GaYO3 (P63/mmc)
functional: HSE06 hybrid DFT
mean atomic volume: 12 A^3/atom

FeCaOSe (Cmc21)
functional: r2SCAN meta-GGA
largest altermagnetic splitting between spin-up and spin-down bands: 0.10 eV
average altermagnetic (AM) splitting of opposite-spin bands: 0.008 eV
energy of the lowest non-altermagnetic order relative to the lowest altermagnetic order: 1.4 meV per magnetic atom

Hf3SiO8 (C2/m)
functional: HSE06 hybrid DFT
calculated E_g^dir: 4.263 eV

Sn2C3Si3 (R3m)
functional: DFT-LDA
calculated band-gap energy: 0.0 eV

SnS with a SnSe content of 50% and sodium doping of 10^18.9 cm⁻³, for a growth temperature of 450 °C and an anion share of 1
functional: VASP (PBEsol with hybrid band edges)
remark: in holes, at the solubility limit
log10 of the doping limit in cm⁻³: 20.03

Bi2Sr2O5 (P21/c)
functional: DFT (PBE)
calculated E_g^dir: 2.237 eV

PH5F2 (P-421m), compare: mixture
functional: RPBE
GGA-RPBE atomic volume: 11.16 A^3/atom
ΔE_f (RPBE): -0.734 eV/atom

Li5NaSb2 (P-4m2)
functional: r2SCAN meta-GGA
density ρ: 3.21 g/cm^3
signed distance to the hull of all other phases (positive above): 64 meV atom⁻¹
cohesive energy (E_coh): 2.41 eV/atom

Be5B2F16 (P-4)
functional: a learned potential, on a structure that the potential relaxed and DFT didn't
volume after relaxation with a machine-learning interatomic potential instead of DFT: 19.09 A^3/atom
ΔE_f with both energy and relaxation from an ML potential instead of DFT: -3.348 eV/atom
MLIP energy above competing phases (MLIP-relaxed structure, no DFT relaxation): 31 meV atom⁻¹

ZnSiN2 (R-3m), (0001) in-plane biaxial strain of +1.6%
functional: DFT (PBE)
orientationally averaged effective hole mass (harmonic average): 0.689 m_e
total energy per atom referenced to zero strain: 7.901 meV atom⁻¹
average in-plane stress (tensile positive): 8.914 GPa

Sr2AuTaO6 (I4/m)
functional: r2SCAN meta-GGA
density ρ: 7.88 g/cm^3
signed distance to the hull of all other phases (positive above): 127 meV atom⁻¹
cohesive energy (E_coh): 5.66 eV/atom

alpha-W2YKO8
functional: r2SCAN meta-GGA
mean atomic volume: 13 A^3/atom
measured: volume 13.10 Å³/atom (diffraction)

Mn3AsS2 (Cmcm)
functional: r2SCAN meta-GGA
maximum local moment m_max: 4.08 Bohr magnetons
spontaneous magnetization: 0.00 T
absolute value of the spin polarization at E_F: 0.0 %
ferromagnetic stabilization energy relative to the lowest competing magnetic order: -94 meV per magnetic atom

K2NiF4-type NiLa2O4, double counting: following, kelvin: 600
functional: PBEsol+DMFT at 600 K, paramagnetic
calculated paramagnetic-phase band gap from dynamical mean-field theory: 0.9 eV
largest long-lived local moment along one axis in paramagnetic DMFT: 1.8 Bohr magnetons
largest instantaneous local magnetic moment along one axis from DMFT: 1.89 Bohr magnetons
measured: NiLa2O4 (K2NiF4 type, I4/mmm): band gap 4.0 eV

SrMg2In2 (I4/mmm)
functional: r2SCAN+rVV10
density ρ: 4.38 g/cm^3
signed distance to the hull of all other phases (positive above): -1 meV atom⁻¹
cohesive energy (E_coh): 2.55 eV/atom
N(E_F): 0.53 per eV per atom

RuAl2LiO6 (R3)
functional: r2SCAN meta-GGA
mean atomic volume: 9 A^3/atom

Fe2Na3SbO6 (C2/m)
functional: PBEsol+DMFT at 600 K
proportion of states on the magnetic ions at that gap's poorer edge: 1 %

SnLiBr3 (R3c)
functional: r2SCAN+rVV10
static dielectric constant κ: 17

MgAgAs-type NiErSb
functional: r2SCAN meta-GGA
remark: 4f levels left out
calculated minimum direct band gap: 1.32 eV

BeRu2W (Fm-3m)
functional: r2SCAN meta-GGA
density ρ: 12.49 g/cm^3
cohesive energy (E_coh): 6.33 eV/atom
N(E_F): 0.10 per eV per atom

WPr2N4 (Fd-3m)
functional: r2SCAN meta-GGA
density ρ: 7.72 g/cm^3
signed distance to the hull of all other phases (positive above): 361 meV atom⁻¹

PbScSe2 (P4/mmm)
functional: vdW-DF-cx
N(E) within ~0.4 eV of E_F: 0.633 states/eV per atom

Al2GaN3 (I4/mmm), [100] axis strained uniaxially by +2%
functional: DFT (PBEsol)
remark: without LO-TO splitting
highest phonon wavenumber at q = 0 (without LO–TO splitting): 715 cm-1

K2NaCoC6N6 (Fm-3m), spin polarisation off
functional: r2SCAN+rVV10
density ρ: 1.69 g/cm^3
cohesive energy (E_coh): 5.34 eV/atom

SnAgSc (F-43m)
functional: WC
remark: doubtful: it includes the strain energy of another functional's geometry
formation energy per atom: -0.5 eV/atom

Cd5NiLu (Cmcm)
functional: r2SCAN meta-GGA
mean atomic volume: 21 A^3/atom

GaBP2 (P-4m2)
functional: SevenNet-l3i5 (machine-learned potential)
C44: 66.81 GPa
ν_H: 0.315
estimated Vickers hardness (empirical correlation): 8.646 GPa
longitudinal wave speed c_L in a polycrystal: 7.348 km s⁻¹
S-wave velocity of the polycrystalline material: 3.817 km s⁻¹
θ_D^el: 515.1 K

half-Heusler CuMgSb (F-43m)
functional: HSE06 hybrid DFT
calculated band-gap energy: 0.0 eV

zinc-blende InP (F-43m)
functional: PBEsol on HSE06 bands with spin–orbit coupling
μ_n (directional avg., T = 300 K): 3654 cm²/Vs
directionally averaged hole mobility at room temperature: 168.1 cm²/Vs
measured: electron mobility 4600 cm²/(V s) (295 K), hole mobility 150 cm²/(V s) (295 K)

CuFeO5As (C2/c)
functional: r2SCAN meta-GGA
largest altermagnetic splitting between spin-up and spin-down bands: 0.32 eV
average altermagnetic (AM) splitting of opposite-spin bands: 0.078 eV
energy of the lowest non-altermagnetic order relative to the lowest altermagnetic order: 13.4 meV per magnetic atom

SiPCl (Ima2), at 1 GPa
functional: HSE06@PBE
calculated band-gap energy: 2.1 eV

Zr3Si (Pm-3m), on the lattice of Zr3Al
functional: LDA (VWN)
N(E) within ~0.2 eV of E_F: 1.064 states/eV per atom
mean Fermi speed: 3.383 10⁵ m/s